First-principles data

## CoV2O6 in C2/m
TPSSh results
largest spin moment on one atom: 2.568 μB
experiment: ordered moment = 4.77 μB (for Co, including a large orbital part, at 4 K, by neutron diffraction, on a powder)

## Mo2 Re1 Se6 in Cm, monoclinic
rVV10 results
volume: 21.2 Å³ per atom

## rhombohedral RbScS$_{2}$ in #166, T/K = 600
r²SCAN results
lattice thermal conductivity: 2.2 W/(m K)
isotopically pure lattice thermal conductivity: 2.2 W/(m K)
lattice thermal conductivity in 100 nm grains: 1.8 W/(m K)
lattice thermal diffusivity: 1.3 mm²/s
isochoric heat capacity: 1.67 MJ/(m³ K)
heat capacity weighted anharmonic linewidth percent of frequency: 4.5

## triclinic Si$_{15}$As$_{16}$P$_{2}$S$_{15}$ in #1
HSE06 with spin-orbit coupling results
calculated band gap: 0.74 eV

## CoPt in C2/m
r²SCAN results
reflectance (450 nm): 61 %
reflectance (550 nm): 66 %
reflectance (633 nm): 68 %
reflectance (650 nm): 68 %

## InAl2PAs2 in I-4m2, -2% uniaxial strain along [110]
GGA-PBEsol results
calculated band gap: 1.11 eV

## monoclinic Nd$_{12}$C$_{6}$I$_{17}$ in #15
r²SCAN+rVV10 results
energy of formation: -1.35 eV per atom

## Sc2AsSe in P4/mmm
r²SCAN results
interband ε2 (3 eV): 8.4
interband ε2 (5 eV): 9.3